First-principles data

We ran HSE06 on ScSiSe in P-3m1 and found that its calculated energy band gap is 0.00 eV.
We ran r2SCAN+rVV10 on C21H14O5 in P-1 and found that its E above hull is 221 meV per atom, its atomisation energy per atom is 5.43 eV/atom and its calculated density is 1.60 g/cm3.
We ran BLYP on Ba2TaO4 in I4/mmm and found that its DOS within ~0.2 eV of E$_{F}$ is 0.393 states/eV per atom.
We ran PBEsol on rhombohedral TaBiBa$_{2}$O$_{6}$ (at 12 GPa) and found that its minimum optical phonon frequency ω$_{min}$ at the Γ point (imaginary modes negative) is 41.12 cm⁻¹, its mean electronic dielectric constant ε$_{∞}$ is 5.766, its n$_{avg}$ (long-wavelength limit, mean over directions) is 2.401 and its double refraction (n$_{e}$ − n$_{o}$) is -0.033.
We ran r2SCAN on Cu$_{2}$Y$_{7}$Te$_{2}$ in Imm2 and found that its E$_{form}$ is -0.67 eV/atom.
When PtPd$_{3}$Ti$_{4}$Ge$_{4}$ in P$\bar{4}$3m is calculated with PBEsol, the conduction-band effective mass is 1.01 m_e.
We ran r2SCAN+rVV10 on TaTl$_{2}$KBr$_{8}$ in P$\bar{1}$ and found that its area-normalized exfoliation energy is 12.3 meV/Å², its energy per atom required to isolate a layer from the bulk is 77 meV per atom and its monolayer IP is 6.34 eV.
We ran r2SCAN+rVV10 with HSE06 band edges on the cubic ZrO$_{2}$ (110)/monoclinic Cu$_{2}$SiS$_{3}$ (010) heterointerface and found that its VBO (ZrO$_{2}$ − Cu$_{2}$SiS$_{3}$) is -3.27 eV and its CBO (ZrO$_{2}$ − Cu$_{2}$SiS$_{3}$) is -0.78 eV.
When Mg on Nd's site in BaNdGaO4 in P212121 (in the growth that favours it most) is calculated with r2SCAN with HSE06 band edges (remark: further charges may be stable), the formation energy with the Fermi level at midgap is 1.29 eV.
We ran r2SCAN+SOC on CoRhMo$_{2}$ in Pmmm and found that its DOS within ~0.2 eV of E$_{F}$ is 0.571 states/eV per atom and its ⟨v$_{F}$⟩ is 5.194 10⁵ m/s.
When rhombohedral bismuth(III) selenide in R$\bar{3}$m is calculated with r2SCAN and r2SCAN+rVV10, the high-frequency dielectric constant is 15.8, the vibrational part of the static dielectric constant is 42.1, the optical refractive index is 3.97, the optical anisotropy Δn is 0.891, the electronic zero-frequency reflectivity R(0) is 0.358 and the high-frequency polarizability α$_{∞}$ is 28.9 Å³ per formula unit. In experiments on it, the electronic permittivity is 29 (single crystal, in the basal plane, infrared optics).
When Os$_{2}$Sc in P6$_{3}$/mmc is calculated with revPBE, the E$_{form}$ is -0.38 eV/atom.
When Na$_{i}$ in cubic diamond (carbon) is calculated with r2SCAN with HSE06 band edges (remark: further charges may be stable), the unpaired electron count at charge +1 is 0.00 and the unpaired electron count at charge 0 is 1.
When P63/mmc Co(0001) on P-3m1 Ge2Sb2Te5(0001) is calculated with r2SCAN+rVV10 with HSE06 band edges (remark: this method failed a lab check: a barrier's change between two metals on one substrate), the electron injection barrier is -0.104 eV and the hole injection barrier is 0.437 eV.
We ran r2SCAN on In$_{2}$Au$_{8}$Y in C2/m and found that its CIELAB lightness is 88, its CIELAB a* (+ red, − green) is -1, its CIELAB b* is 6 and its CIELAB chroma C* is 6.
When Ba2Pd5As4 in Fmmm is calculated with r2SCAN, the cell volume per atom is 21.7 Å³ per atom.
When interstitial C in amorphous HfO2 (mean over sites) is calculated with HSE06 (remark: this method failed its lab check; a learned potential made the glass; often metastable), the transition level (−1/−3) above E$_{v}$ is 4.01 eV and the transition level (−1/−3) below E$_{c}$ is 1.61 eV.
We ran PBEsol on ZnYP in P$\bar{6}$m2 (remark: doubtful) and found that its electrical resistivity at 300 K is 44.4 uOhm cm.
We ran r2SCAN on AlB2-type Ga$_{2}$Ca and found that its stiffness coefficient c$_{11}$ is 135 GPa, its stiffness coefficient c$_{12}$ is 27.3 GPa, its stiffness coefficient c$_{13}$ is 31.4 GPa, its stiffness coefficient c$_{33}$ is 49.8 GPa and its stiffness coefficient c$_{44}$ is 29.9 GPa.
When Zn$_{4}$Au$_{5}$Ag in P4/mmm is calculated with r2SCAN, the Ag-4d N(E$_{F}$) per eV per Ag atom is 0.042, the Au-5d N(E$_{F}$) per eV per Au atom is 0.059 and the Zn-3d N(E$_{F}$) per eV per Zn atom is 0.005.
We ran r2SCAN on Na5AgS3 in C2/c and found that its ⟨q$_{Bader}$⟩(Na) is 0.83 e, its ⟨q$_{Bader}$⟩(Ag) is 0.25 e and its ⟨q$_{Bader}$⟩(S) is -1.47 e.
We ran r2SCAN shifted to the HSE06 gap on K$_{4}$(H$_{2}$P$_{2}$O$_{7}$)$_{2}$·H$_{2}$O in C2/c and found that its refractive index in the long-wavelength limit is 1.50, its high-frequency dielectric constant is 2.24, its 589 nm refractive index is 1.51, its birefringence in the long-wavelength limit is 0.027, its optical anisotropy Δn (589 nm) is 0.027 and its Abbe number V$_{d}$ is 85.
We ran HSE06 on InY$_{3}$S$_{6}$ in Cmc2$_{1}$ and found that its calculated direct band gap is 3.17 eV and its calculated band gap with SOC is 3.01 eV.
We ran r2SCAN on RhNiLaSbP in P4/nmm and found that its distance between the nearest nickel and phosphorus atoms is 2.33 Å, its distance between the nearest nickel and antimony atoms is 2.61 Å, its distance between the nearest rhodium and antimony atoms is 2.62 Å and its distance between the nearest lanthanum and nickel atoms is 3.08 Å.
We ran r2SCAN+rVV10 with HSE06 band edges on v$_{O}$ in Sr$_{4}$SbAsO in I4mm (remark: further charges may be stable) and found that its double donor level (+2/+1) above E$_{v}$ is 0.03 eV, its double donor level (+2/+1) below E$_{c}$ is 1.71 eV, its donor level (+1/0) above E$_{v}$ is 1.48 eV and its donor level (+1/0) below E$_{c}$ is 0.26 eV.
When ytterbium ruthenate pyrochlore (at 300 K) is calculated with r2SCAN, the median free path ℓ of the phonons that carry heat is 110 nm, the median v$_{g}$ of heat-carrying phonons is 3.1 km/s and the median relaxation time of heat-carrying phonons is 20 ps.
When ZnAu$_{4}$AgMg$_{2}$ in P4/mmm is calculated with r2SCAN, the (ρλ)_max (worst transport axis) is 11.9 ×10⁻¹⁶ Ω m².
We ran r2SCAN on Zn$_{2}$CuPt in Pmmn and found that its CIELAB lightness is 85, its CIELAB a* (+ red, − green) is 5, its CIELAB b* is 12 and its CIELAB chroma C* is 13.
We ran r2SCAN+rVV10 on AuBiCaSe$_{3}$ in P2$_{1}$/m and found that its centre of gravity of the occupied Se 4p states with respect to the Fermi energy is -2.84 eV.
When CoTi$_{4}$P$_{6}$O$_{24}$ in R$\bar{3}$ (at 300 K) is calculated with r2SCAN+U, the frequency ω at which the normalized cumulative κ$_{L}$ reaches 50% is 58 cm⁻¹ and the frequency ω at which the normalized cumulative κ$_{L}$ reaches 90% is 250 cm⁻¹.
When Pd$_{3}$Si$_{2}$ in R$\bar{3}$m (-1.2% biaxial strain in the (0001) plane) is calculated with MACE-MPA-0 (machine-learned potential), the cell volume per atom is 14.7 Å³ per atom.
We ran HSE06, on the structure from r2SCANh, of the electrons alone, at long wavelengths on LiCdBO3 in P-1 and found that its refractive index n (HSE06) is 1.727 and its HSE06-calculated refractive-index anisotropy Δn is 0.088.